At the r2SCAN meta-GGA level, Pd4Au3Al2 [C2/m] shows a mean Bader effective charge QB of Pd of -0.58 e, a mean Bader effective charge QB of Au of -0.44 e and a mean Bader effective charge QB of Al of 1.82 e.
At the r2SCAN-L level, Pt5CrP [P4/mmm] ((001)-layered antiferromagnetic order) shows a magnetization M of 0.0 μ_B/atom.
At the r2SCAN+rVV10 level, the (11-20) surface of HgCdTe2 [R3m] shows a surface ionization energy of 5.3 eV.
At the r2SCAN meta-GGA level, Sn2ZnSc [P4/mmm] shows a mean Bader effective charge QB of Sc of 1.42 e, a mean Bader effective charge QB of Zn of -0.20 e and a mean Bader effective charge QB of Sn of -0.61 e.
At the HSE06+SOC level, HgZnSe2 [P-4m2] shows an a-axis Seebeck coefficient αa (undoped, T = 600 K) of -518 uV/K, an a-axis Seebeck coefficient αa (undoped, T = 900 K) of -347 uV/K, an intrinsic c-axis thermopower at 600 K of -537 uV/K and an intrinsic c-axis thermopower at 900 K of -350 uV/K.
According to r2SCAN+DMFT at 600 K with a fixed double counting, paramagnetic, C38-type AlMnGe has a band gap of the paramagnetic state from DMFT of 0.0 eV, a largest DMFT instantaneous on-site magnetic moment (z component) of 2.59 μ_B and a largest long-lived local moment along one axis in paramagnetic DMFT of 1.97 μ_B. As measured, it has a band gap of 0 eV (metallic, no gap).
According to r2SCAN+rVV10, RuZnTlCl6 [P312] has an atomic volume of 26 Å3/atom.
According to r2SCAN+U, Ni2PbF9 [C2] has a magnetization M of 0.0 μ_B/atom.